According to lab measurements, KAl11O17 (β-alumina, P63/mmc, Z = 2, single crystal, ion-exchanged from Na β-alumina with about 25% excess soda, X-ray diffraction) has a volume of the unit cell of 616 Å³.

According to lab measurements, Sr2NdTaO6 (P21/c, 20 atoms per cell, diffraction) has a volume of the unit cell of 293 Å³.

According to lab measurements, Ba3CoSb2O9 (P63/mmc, Z = 2, diffraction) has a volume of the unit cell of 429 Å³.

In the laboratory, BaO (NaCl type, Fm-3m, 8 atoms per cell) shows a volume of the unit cell of 170 Å³.

In the laboratory, ZrB2 (P6/mmm, 3 atoms per cell, diffraction) shows a volume of the unit cell of 31 Å³.

In the laboratory, NdHO (P4/nmm, Z = 8, neutron powder diffraction) shows a volume of the unit cell of 342 Å³.

According to lab measurements, ZnV2O4 (spinel, Fd-3m, Z = 8) has a volume of the unit cell of 591 Å³.

According to lab measurements, Tl2Ba2Ca2Cu3O10 (tetragonal Tl-2223, I4/mmm, 38 atoms per cell, single crystal, 298 K, single-crystal x-ray diffraction) has a volume of the unit cell of 532 Å³.

According to lab measurements, Tl2Mn2O7 (Fd-3m, 88 atoms per cell) has a volume of the unit cell of 967 Å³.

According to lab measurements, Y2Fe17 (R-3m, hexagonal axes, Z = 3, 10 K, neutron powder diffraction) has a volume of the unit cell of 778 Å³.

According to lab measurements, Ga4Pr9 (Ga4Sm9 type, I4/m, Z = 2) has a volume of the unit cell of 747 Å³.

In the laboratory, KI (Fm-3m, 8 atoms per cell) shows a volume of the unit cell of 353 Å³.

In the laboratory, K2ReF6 (trigonal, P-3m1, 9 atoms per cell) shows a volume of the unit cell of 137 Å³.

In the laboratory, Ba7Ca2Mn5O20 (21R, R-3m, hexagonal axes, Z = 3) shows a volume of the unit cell of 1510 Å³.

According to lab measurements, Ga3Fe (P42/mnm, Z = 4, diffraction) has a volume of the unit cell of 258 Å³.

According to lab measurements, Cr2WO6 (tetragonal, P42/mnm, Z = 2) has a volume of the unit cell of 186 Å³.

In the laboratory, YBi2ClO4 (P4/mmm, Z = 1, powder X-ray diffraction) shows a volume of the unit cell of 132 Å³.

In the laboratory, CdTiO3 (ilmenite, R-3, hexagonal axes, 30 atoms per cell, low-temperature form) shows a volume of the unit cell of 356 Å³.

In the laboratory, HgCr2Se4 (spinel, Fd-3m, Z = 8) shows a volume of the unit cell of 1230 Å³.

According to lab measurements, MnPRh (P-62m, Z = 3, X-ray diffraction) has a volume of the unit cell of 120 Å³.

According to lab measurements, GaH6C5NCl2 (P-1, Z = 4, 143 K, diffraction) has a volume of the unit cell of 797 Å³.

According to lab measurements, Y2C (R-3m, hexagonal axes, 9 atoms per cell, diffraction) has a volume of the unit cell of 204 Å³.

In the laboratory, Re2P (Pnma, Z = 4, diffraction) shows a volume of the unit cell of 164 Å³.

According to lab measurements, HfN (cubic, Fm-3m, 8 atoms per cell, combustion-synthesized powder) has a volume of the unit cell of 92 Å³.